{"compound": "γ′-TaCo₃", "system": "+2.4% biaxial strain parallel to (111)", "method": "r2SCAN", "lowest optical phonon at the zone centre (negative if imaginary) [cm⁻¹]": 160.9}
{"compound": "Y₃Sc₃PtSi₂", "space_group": "P-62m", "method": "PBEsol", "lowest optical phonon at the zone centre (negative if imaginary) [cm⁻¹]": 49.72}
{"compound": "ordered Zn₀.₂₅Mg₀.₇₅S₀.₇₅Se₀.₂₅", "space_group": "R3m", "system": "under biaxial strain of +1.5% in the (11-20) plane, other dimensions fixed", "method": "PBEsol", "lowest optical phonon at the zone centre (negative if imaginary) [cm⁻¹]": 41.64, "mean electronic relative permittivity": 4.790, "long-wavelength refractive index (mean over directions)": 2.188}
{"compound": "ordered Mg₀.₂Zn₀.₈Se₀.₆Te₀.₄", "space_group": "R3m", "system": "-1% biaxial strain parallel to (0001)", "method": "PBEsol", "lowest optical phonon at the zone centre (negative if imaginary) [cm⁻¹]": 24.83}
{"compound": "Sr₄PbSe₅", "space_group": "I4/m", "method": "MACE-MPA-0 (machine-learned potential)", "lowest optical phonon at the zone centre (negative if imaginary) [cm⁻¹]": 38.04}
{"compound": "Cd4MgSe4Te", "space_group": "Imm2", "method": "PET-OMat-S (machine-learned potential)", "lowest optical phonon at the zone centre (negative if imaginary) [cm⁻¹]": 31.38}
{"compound": "Be₃Zn₂SeTe₄", "space_group": "R3m", "system": "-0.75% [11-20] uniaxial strain", "method": "PBEsol", "lowest optical phonon at the zone centre (negative if imaginary) [cm⁻¹]": 37.01}
{"compound": "CrCdAlF₆", "space_group": "P312", "method": "HSE06", "lowest optical phonon at the zone centre (negative if imaginary) [cm⁻¹]": -59.88}
{"compound": "CrIr₅", "space_group": "P-62m", "method": "r2SCAN", "lowest optical phonon at the zone centre (negative if imaginary) [cm⁻¹]": 125.5}
{"compound": "SrLaAuGa", "space_group": "F-43m", "method": "PET-OMat-S (machine-learned potential)", "lowest optical phonon at the zone centre (negative if imaginary) [cm⁻¹]": 55.37}
{"compound": "ZnNiGaAl", "space_group": "P4mm", "method": "HSE06", "lowest optical phonon at the zone centre (negative if imaginary) [cm⁻¹]": 120.6}
{"compound": "MgCd₃Hg₂Te₆", "space_group": "P3m1", "system": "+1.2% [1-100] uniaxial strain", "method": "PBEsol", "remark": "doubtful: differences from other cells or methods may come from unequal k-meshes, smearings or other settings", "lowest optical phonon at the zone centre (negative if imaginary) [cm⁻¹]": 16.39}
{"compound": "B19 WIr", "space_group": "Pmma", "method": "r2SCAN", "lowest optical phonon at the zone centre (negative if imaginary) [cm⁻¹]": 91.01}
{"compound": "MnRh", "space_group": "Pmma", "method": "r2SCAN", "remark": "not the ground state; doubtful", "lowest optical phonon at the zone centre (negative if imaginary) [cm⁻¹]": 124.8}
{"compound": "Cr₃N", "space_group": "P6₃22", "system": "-4.5% biaxial strain parallel to (0001)", "method": "r2SCAN", "lowest optical phonon at the zone centre (negative if imaginary) [cm⁻¹]": 138.2}
{"compound": "Sr3CuAg2As3", "space_group": "R32", "method": "PBEsol", "lowest optical phonon at the zone centre (negative if imaginary) [cm⁻¹]": 69.36}
{"compound": "Ge2N2O", "space_group": "Cmc21", "system": "+3% uniaxial strain along [010]", "method": "r²SCAN+D3(BJ)-ATM", "lowest optical phonon at the zone centre (negative if imaginary) [cm⁻¹]": 143.6, "mean electronic relative permittivity": 3.836, "long-wavelength refractive index (mean over directions)": 1.959, "lab value": "Ge2N2O (phase not stated): refractive index 1.8 (film, GeO2 layer nitrided by long ammonia anneal)"}
{"compound": "ordered Rb₀.₅K₀.₅Se₀.₅S₀.₅", "space_group": "P3m1", "method": "PBEsol", "lowest optical phonon at the zone centre (negative if imaginary) [cm⁻¹]": 79.35, "mean electronic relative permittivity": 3.531, "long-wavelength refractive index (mean over directions)": 1.879}
{"compound": "Sc₂RuFe", "space_group": "P4/mmm", "method": "PBEsol", "lowest optical phonon at the zone centre (negative if imaginary) [cm⁻¹]": 149.9}
{"compound": "delafossite PdCoO₂", "system": "-0.75% [1-100] uniaxial strain", "method": "HSE06", "lowest optical phonon at the zone centre (negative if imaginary) [cm⁻¹]": 171.8}
{"compound": "ordered CdS₀.₂Se₀.₈", "space_group": "R3m", "method": "PET-OMAD-S (machine-learned potential)", "lowest optical phonon at the zone centre (negative if imaginary) [cm⁻¹]": 23.50, "mean lattice thermal conductivity at 300 K [W/(m K)]": 6.191, "lattice thermal conductivity across the c axis at 300 K [W/(m K)]": 6.221, "lattice thermal conductivity along the c axis at 300 K [W/(m K)]": 6.130, "mean lattice thermal conductivity at 300 K with a single isotope of each element [W/(m K)]": 6.333}
{"compound": "CsKNaAs", "space_group": "P-3m1", "method": "r2SCAN", "lowest optical phonon at the zone centre (negative if imaginary) [cm⁻¹]": 39.97}
{"compound": "FrRbK₂OBr₂", "space_group": "I4mm", "method": "r²SCAN+D3(BJ)-ATM", "lowest optical phonon at the zone centre (negative if imaginary) [cm⁻¹]": 32.74, "mean electronic relative permittivity": 2.750, "long-wavelength refractive index (mean over directions)": 1.658}
{"compound": "ordered CuGaSe₀.₅Te₁.₅", "space_group": "C2", "system": "under biaxial strain of -3.6% in the (001) plane, other dimensions fixed", "method": "PET-OMat-S (machine-learned potential)", "lowest optical phonon at the zone centre (negative if imaginary) [cm⁻¹]": 44.36}
{"compound": "Rb₂AuI", "space_group": "P4/mmm", "method": "PBEsol", "lowest optical phonon at the zone centre (negative if imaginary) [cm⁻¹]": 37.11, "mean electronic relative permittivity": 4.336, "long-wavelength refractive index (mean over directions)": 2.082, "birefringence (extraordinary less ordinary index)": -0.026}
{"compound": "LaMnBiO₆", "space_group": "P312", "method": "PET-OMat-S (machine-learned potential)", "remark": "not the ground state", "lowest optical phonon at the zone centre (negative if imaginary) [cm⁻¹]": 109.3}
{"compound": "ordered Mg₀.₅Cd₀.₂₅Zn₀.₂₅O", "space_group": "I-42m", "system": "+2.4% biaxial strain parallel to (001)", "method": "r2SCAN", "lowest optical phonon at the zone centre (negative if imaginary) [cm⁻¹]": 126.8, "mean electronic relative permittivity": 3.716, "long-wavelength refractive index (mean over directions)": 1.928}
{"compound": "CsCl-type PdIn", "system": "+1% biaxial strain parallel to (111)", "method": "PBEsol", "lowest optical phonon at the zone centre (negative if imaginary) [cm⁻¹]": 135.0}
{"compound": "Ge₃O₄", "space_group": "P2₁/c", "system": "uniaxial [001] strain of +1.5%, laterally clamped", "method": "r²SCAN+rVV10", "lowest optical phonon at the zone centre (negative if imaginary) [cm⁻¹]": 105.8}
{"compound": "chalcopyrite zinc silicon diarsenide", "space_group": "I-42d", "system": "under 1.5 GPa pressure", "method": "r2SCAN", "lowest optical phonon at the zone centre (negative if imaginary) [cm⁻¹]": 79.67, "mean electronic relative permittivity": 10.86, "long-wavelength refractive index (mean over directions)": 3.296, "lab value": "ZnSiAs2 (I-42d) at ambient pressure: electronic permittivity 10.308 (in the basal plane), refractive index 3.1 (experimental value quoted from a compilation)"}
{"compound": "MgCd₅Te₆", "space_group": "C222", "system": "sheared by +1.5% between the [010] and [001] axes", "method": "PBEsol", "lowest optical phonon at the zone centre (negative if imaginary) [cm⁻¹]": 33.76}
{"compound": "MgCdZn2S4", "space_group": "P-42m", "method": "r2SCAN", "lowest optical phonon at the zone centre (negative if imaginary) [cm⁻¹]": 70.86, "mean electronic relative permittivity": 4.986, "long-wavelength refractive index (mean over directions)": 2.233, "birefringence (extraordinary less ordinary index)": -0.001}